Simulation summary

[DFT-r2SCAN] CaRu2P2 in I4/mmm, tetragonal: spin polarisation of the current, negative for the minority spin = 0.0 %
[DFT-PBEsol] W4Al2CN in P-3m1, trigonal: density of states within about 0.2 eV of the Fermi level = 0.752 states/eV per atom
[DFT-HSE06] Y2MgS4 in Cmc2_1, orthorhombic: calculated band gap = 2.22 eV [measured: Y2MgS4 (monoclinic): band gap 2.38 eV]
[PBE+rVV10L] CuAl in Pmmn, orthorhombic: density of states within about 0.2 eV of the Fermi level = 0.263 states/eV per atom, mean Fermi velocity = 8.022 10⁵ m/s
[PET-OMat-S (machine-learned potential)] MoCoNiCu in I-4m2, tetragonal: lowest optical phonon at the zone centre (negative if imaginary) = 167.3 cm⁻¹
[DFT-r2SCAN] Sm2MnFeO6 in P2_1/c, monoclinic: formation energy = -2.88 eV per atom
[PET-OMAD-S (machine-learned potential)] Li3AgBr4 in Pm-3m, cubic: volume = 21.2 Å³ per atom
[DFT (LDA)] gallium monoselenide (GaSe), 2D slab, double layer, interlayer rotation 180°, Se–Se eclipsed across the interface: calculated smallest direct gap = 1.548 eV
[DFT-PBE] NbCrP in Pnma, orthorhombic, Cr-site Ni, substitution level 1/8: substitution energy = -0.44 eV
[MACE-MPA-0 (machine-learned potential)] RuVN2 in P-6m2: bulk modulus = 330 GPa
[DFT-PBE] BaPd5 in P6/mmm, hexagonal: density = 9.35 g/cm³, energy above competing phases = -44 meV/atom, cohesive energy = 3.76 eV/atom, states at Fermi level = 1.00 per eV per atom [measured: density 9.66 g/cm³ (CaCu5 type, X-ray density, X-ray powder diffraction)]
[DFT-r2SCAN] SrNb2O3(PO4)2 in R32: mean surface energy of the equilibrium shape = 0.80 J/m², flatness of the equilibrium shape = 1.42, elongation of the equilibrium shape = 1, formation energy of a 5 nm particle = -2.748 eV per atom
[DFT-HSE06] RbAlGe2O6 in Cmcm, orthorhombic: calculated least direct gap = 6.33 eV
[DFT-PBEsol] cooperite (platinous sulfide), -4.5% (001) biaxial strain: energy relative to the unstrained cell = 37.54 meV/atom, mean in-plane stress, positive in tension = -7.345 GPa
[GW (G0W0@r²SCAN)] xenotime-type scandium orthoarsenate: calculated band gap = 6.85 eV
[MACE-MPA-0 (machine-learned potential)] SnSSe in Cc, +1.6% uniaxial strain along [010]: energy relative to the unstrained cell = 0.217 meV/atom, uniaxial stress, positive in tension = 0.137 GPa
[isotropic Eliashberg theory in PBEsol] LiYPd2As2 in P6_3/mmc, hexagonal: superconducting temperature by isotropic Eliashberg theory = 2.0 K
[DFT-PBE] calcium bromide chloride (CaBrCl) in Cmmm, orthorhombic: volume = 31.7 Å³ per atom
[PET-MAD-S 1.6+D3(BJ) (machine-learned potential)] (11-20)-oriented ordered Ga0.5Al0.5P surface in P3m1, trigonal, d_slab = 3.8 Å: surface energy = 0.87 J/m²
[DFT-r2SCAN] InGaO3 in Cm, monoclinic, In-site Si (6-fold site), substitution level 1/6: calculated widest gap near the Fermi level = 1.827 eV, calculated gap between filled and empty levels = 0.000 eV [measured: undoped InGaO3 (β-Ga2O3 type, C2/m): band gap 3.3 eV (approximate)]
[r²SCAN+U+rVV10] vanadium(II) oxide (VO) in Cmc2_1, orthorhombic: density = 5.59 g/cm³ [measured: VO (rock-salt, Fm-3m): density 5.758 g/cm³ (287 K)]
[DFT-r2SCAN] HfZrCN in P3m1, trigonal: resistivity at 300 K = 29.4 μΩ cm
[DFT-HSE06] dicalcium nitride hydride (Ca2NH) in I4_1/amd, tetragonal: calculated least direct gap = 3.25 eV
[r²SCAN+D4] ordered Ge0.5Si0.5F4 in P-42_1m, tetragonal: calculated band gap = 6.98 eV
[DFT-HSE06] antifluorite dimagnesium silicide, -0.8% (001) biaxial strain: calculated smallest direct gap = 2.692 eV [measured: unstrained Mg2Si (Fm-3m): smallest direct gap 2.17 eV (roughly, at 77 K, by reflectivity)]
[DFT-r2SCAN] Lu2CuRuO6 in P2_1/c, monoclinic: density = 8.90 g/cm³, cohesive energy = 5.99 eV/atom
[DFT-PBE] B1 hafnium(IV) carbide, under 16 GPa pressure: volume = 11.8 Å³ per atom
[a learned potential, harmonic, on a structure that the potential relaxed and DFT didn't] potassium iodate (KIO3) in P-42_1c, tetragonal: lowest optical phonon at Γ (negative if imaginary) by a learned potential = -26 cm⁻¹, highest phonon at Γ without the LO shift by a learned potential = 823 cm⁻¹, lowest phonon among the waves that double the cell (negative if imaginary) by a learned potential = -20 cm⁻¹, most imaginary phonon (negative, or 0 if there is none) by a learned potential = -26 cm⁻¹, top of the phonon spectrum by a learned potential = 838 cm⁻¹
[r²SCAN+D4] ZnSb2O3Cl2 in R32, rhombohedral: static dielectric constant = 15.2
[DFT-r2SCAN] PrMg2 in Fd-3m, cubic, H at an interstitial site (remark: 4f moments left out): binding energy of one added H atom = 0.48 eV, volume that one added H atom takes up = 3.4 Å³, change of the cell's net moment with one H atom added = 0.00 μB
[DFT-r2SCAN] Ba2PtHg in Fm-3m, cubic: volume = 31.4 Å³ per atom
[DFT-r2SCAN] NiFeO(AsO4) in Imma, orthorhombic: net magnetic moment = 0.00 μB per atom